When GaO6Sb2 [P4_2/mnm, no. 136] is calculated with r²SCAN, the mass per unit volume is 6.46 g/cm³, the energy relative to competing phases is 117 meV atom⁻¹, the crystal binding energy relative to isolated atoms is 4.36 eV atom⁻¹ and the electronic density of states at the Fermi level N(E_F) is 0.18 per eV per atom.
When cubic BN is calculated with GGA-PBEsol, the hole effective mass (harmonic mean over directions) is 0.518 m_e.
We ran r²SCAN on IrLiSn2Ti2 [I-42d, no. 122] and found that its G-modulus is 45 GPa and its Young's modulus is 117 GPa.
When In2N4ScY [P4mm, no. 99] is calculated with GGA-PBEsol (remark: doubtful), the average electronic part of the relative permittivity is 10.31 and the zero-frequency electronic refractive index (directional average) is 3.211.
We ran PET-MAD-S 1.6 (machine-learned potential) on GaInSb2 [P3m1, no. 156] (-3% equibiaxial strain in (10-10)) and found that its lowest optical-branch frequency at the BZ center (negative for an imaginary mode) is 35.95 cm⁻¹.
When Hg3K5 [P6_3/mcm, no. 193] is calculated with r2SCAN+rVV10, the magnetic moment per atom is 0.0 μB per atom.
We ran GGA-PBEsol on LiSc2Ir [Fm-3m] and found that its ω_log is 19.1 meV and its product λ⟨ω²⟩ of EPC constant and mean square phonon frequency is 186 meV².
We ran r2SCAN+rVV10 on Ba3GeSi2O9 [C2/c] and found that its formation energy per atom is -3.0 eV atom⁻¹.
We ran PBE+D3(BJ) on Br2Hg [R-3m, no. 166] and found that its lowest optical-branch frequency at the BZ center (negative for an imaginary mode) is 37.26 cm⁻¹.
We ran HSE on O3Pr2 [R-3c, no. 167] (remark: 4f levels left out) and found that its calculated band gap E_g is 5.2 eV. Experiment gives O3Pr2 (P-3m1) an optical gap of 3.9 eV (at an unstated temperature, on a single crystal).
When W [Im-3m, no. 229] is calculated with GGA-PBEsol, the c44 is 152.1 GPa, the Voigt-Reuss-Hill Poisson ratio ν_VRH is 0.293, the longitudinal sound velocity v_l (polycrystalline) is 5.255 km s⁻¹, the shear sound speed (polycrystalline) is 2.844 km s⁻¹ and the θ_D from the mean sound velocity is 377.3 K. In experiments on it, the C44 is 161 GPa (cubic, single crystal, 298 K, adiabatic), the Poisson's ratio is 0.28 (bcc), the longitudinal speed of sound is 5.15 km/s, the transverse speed of sound is 2.909 km/s (cubic, 0 K) and the Debye temperature is 310 K (bcc, 298 K).
When CdF6Li2Zn [R3, no. 146] is calculated with GGA-PBEsol, the low-frequency dielectric constant is 9.
We ran r²SCAN on Au2InSn3 [Pn-3m, no. 224] and found that its V/N is 25 Å^3/atom.
When BaCdTe2 [I4/mcm, no. 140] (temperature: 300, doping: 20) is calculated with a relaxation time of 10 fs in r2SCAN, the n-type PF_max (300 K, τ = 10 fs) is 21.5 μW/(cm K²) and the (S²σ)_max for hole doping (CRTA, τ = 10 fs, T = 300 K) is 8.8 μW/(cm K²).
When sphalerite TeZn is calculated with at 0 K, r2SCAN, the largest component of the clamped Pockels tensor is 4.48 pm/V, the max. n³r^S is 98.6 pm/V and the clamped n³r/ε in the optimal direction (ε parallel to the applied field) is 9.36 pm/V.
We ran r²SCAN on cubic MgO6Pb2W and found that its mass per unit volume is 9.42 g/cm³, its energy relative to competing phases is 16 meV atom⁻¹ and its crystal binding energy relative to isolated atoms is 5.32 eV atom⁻¹. Experimentally, MgO6Pb2W (C2221) has a density of 9190 kg/m³.